{"compound": "antiperovskite La3InN", "space_group": "No. 221", "lab value": "a = 5.102 Å (single crystal, single-crystal diffraction), density = 6.821 g/cm³ (cubic, calculated from X-ray lattice parameter)", "method": "r²SCAN", "length of lattice vector a [Å]": 5.138, "crystallographic density D_x [g/cm3]": 6.679, "average nearest-neighbor distance [Å]": 2.782, "shortest La nearest-neighbour distance [Å]": 2.569, "longest center-to-vertex distance in the La coordination polyhedron [Å]": 2.569}
{"compound": "KNaZnP2O7", "space_group": "No. 14", "system": "300 K", "method": "r²SCAN", "phononic part of the thermal conductivity [W/(m·K)]": 0.91, "isotope-pure lattice thermal conductivity (LTC) [W/(m·K)]": 0.91, "lattice thermal conductivity at a crystallite size of 100 nm [W/(m·K)]": 0.85, "lattice contribution to the thermal diffusivity [mm²/s]": 0.44, "volumetric heat capacity at constant volume [MJ/(m³ K)]": 2.04, "heat-capacity-weighted mean anharmonic linewidth relative to frequency (%)": 5.1}
{"compound": "thallium nickelate perovskite", "space_group": "No. 14", "method": "HSE", "maximum magnitude of the atomic-sphere moment μ(Ni) [μ_B]": 1.61}
{"compound": "Sc-Co-Cu-Zn compound Sc4Co2CuZn", "space_group": "No. 166", "method": "r²SCAN", "bulk modulus B [GPa]": 90}
{"compound": "C12H16N2", "space_group": "No. 14", "method": "r2SCAN+rVV10 shifted to the HSE06 gap", "long-wavelength refractive index": 1.61, "electronic contribution to the dielectric constant": 2.60, "index of refraction at 589 nm": 1.63, "long-wavelength birefringence": 0.129, "double refraction for 589 nm light": 0.137, "V_d": 60}
{"compound": "silver titanium sulfide (Ag3Ti3S8)", "space_group": "No. 166", "method": "r²SCAN", "absorption cross section per unit volume of a small sphere in water from 400 to 700 nm [μm²/μm³]": 18, "absorption cross section per unit volume of a small sphere in water from 700 to 1350 nm [μm²/μm³]": 6.5}
{"compound": "bilayer with hafnium disulfide on top of titanium nitride bromide", "method": "r2SCAN+rVV10", "binding energy E_b [meV/Å^2]": 11.97, "separation between the two sheets [Å]": 3.399, "interface dipole Δ [eV]": 0.05}
{"compound": "lanthanum yttrium telluride (La2YTe4)", "space_group": "No. 122", "method": "r2SCAN+rVV10", "La 5d partial density of states at the Fermi level per eV per La atom": 1.30, "La 4f partial density of states at the Fermi level per eV per La atom": 0.37, "Y 4d partial density of states at the Fermi level per eV per Y atom": 1.41, "Te 5s partial density of states at the Fermi level per eV per Te atom": 0.022, "Te 5p partial density of states at the Fermi level per eV per Te atom": 0.10}
{"compound": "MgCu2SiSSe3", "space_group": "Cm", "system": "+1.6% biaxial strain in the (001) plane", "method": "r²SCAN", "direction-averaged hole mass m_h (harmonic mean) [m_e]": 0.516, "E_strain [meV/atom]": 2.733, "mean in-plane stress (negative in compression) [GPa]": 1.284}
{"compound": "barium titanium selenide (BaTi4Se8)", "space_group": "No. 166", "method": "r2SCAN+rVV10", "average Bader volume per Ba atom [Å3]": 30.1, "average Bader volume per Ti atom [Å3]": 9.8, "average Bader volume per Se atom [Å3]": 32.8}
{"compound": "ZnInGeAs3", "space_group": "No. 8", "system": "600 K", "method": "r2SCAN+rVV10", "50% thermal conductivity accumulation frequency at 100 nm grain size [cm^-1]": 54, "90% thermal conductivity accumulation frequency at 100 nm grain size [cm^-1]": 125}
{"compound": "sodium scandium plutonium sulfide (Na3ScPu2S6)", "space_group": "No. 12", "method": "r²SCAN", "nearest-neighbour bond length d(Sc–S) [Å]": 2.63, "nearest-neighbour bond length d(Pu–S) [Å]": 2.79, "nearest-neighbour bond length d(Na–S) [Å]": 2.87}
{"compound": "La3AuSiS7", "space_group": "No. 173", "method": "r²SCAN", "band gap pressure coefficient [meV/GPa]": -27.8, "theoretical band gap volume deformation potential [eV]": 1.88, "theoretical derivative of the smallest direct gap with respect to ln V [eV]": 1.88, "bulk modulus of elasticity [GPa]": 67.5}
{"compound": "Cd3ZnSe3Te", "space_group": "No. 8", "method": "r2SCAN+rVV10", "remark": "doubtful: it includes the strain energy of another functional's geometry", "E_f [eV/atom]": -0.66}
{"compound": "LiIn2SnBr5", "space_group": "Cmc21", "method": "r2SCAN+rVV10", "average Bader charge of Li [e]": 0.89, "average Bader charge of In [e]": 0.74, "average Bader charge of Sn [e]": 1.17, "average Bader charge of Br [e]": -0.71}
{"compound": "strontium tin selenide (SrSn2Se3)", "space_group": "No. 71", "method": "r²SCAN", "E_f [eV/atom]": -1.04}
{"compound": "yttrium nickel antimonide (YNiSb)", "space_group": "No. 194", "method": "mBEEF", "theoretical energy gap [eV]": 0.00}
{"compound": "Y-Cu-Al compound Y3Cu4Al7", "space_group": "No. 12", "method": "r²SCAN", "interband part of Im ε(ω) at a photon energy of 3 eV": 15, "interband part of Im ε(ω) at a photon energy of 5 eV": 7.6}
{"compound": "P21212 As2SO6(001) on Pnma Ca2Ge(001)", "method": "r2SCAN+rVV10 with HSE06 band edges", "ΔE_v (As2SO6 relative to Ca2Ge) [eV]": -2.80, "ΔE_c (As2SO6 relative to Ca2Ge) [eV]": 2.23}
{"compound": "Ca2CdIrO6", "space_group": "R-3", "method": "r2SCAN shifted to the HSE06 gap", "long-wavelength refractive index": 2.44, "electronic contribution to the dielectric constant": 5.95, "index of refraction at 589 nm": 3.02, "long-wavelength birefringence": 0.052, "double refraction for 589 nm light": 0.294, "photon energy at which the direct absorption coefficient reaches 1 μm⁻¹ [eV]": 2.12}
{"compound": "amorphous As20Ge10Te48S22", "method": "r2SCAN+rVV10", "remark": "a learned potential made the glass", "dens. [g/cm3]": 4.720, "E [GPa]": 17.622, "⟨CN⟩": 2.437, "mean bond length [Å]": 2.531, "formation energy per atom [eV/atom]": 0.007}
{"compound": "cesium iron vanadium sulfide (Cs2FeVS4)", "space_group": "No. 22", "method": "r2SCAN+rVV10", "largest atom-resolved magnetic moment [μ_B]": 3.18, "J_s [T]": 0.00, "magnetic energy difference ΔE = E_other − E_FM (lowest-energy other order) [meV per magnetic atom]": -94}
{"compound": "SrCeN2", "space_group": "R-3m", "system": "at 300 K", "method": "r²SCAN", "lattice thermal conductivity κ_L in the a direction [W/(m·K)]": 7.0, "lattice thermal conductivity κ_l in the b direction [W/(m·K)]": 7.0, "κ_lat (c axis) [W/(m·K)]": 5.3}
{"compound": "WAlSe2S2", "space_group": "No. 65", "method": "optB88-vdW", "average DOS within approximately ±0.4 eV of the Fermi level [states/eV per atom]": 0.582}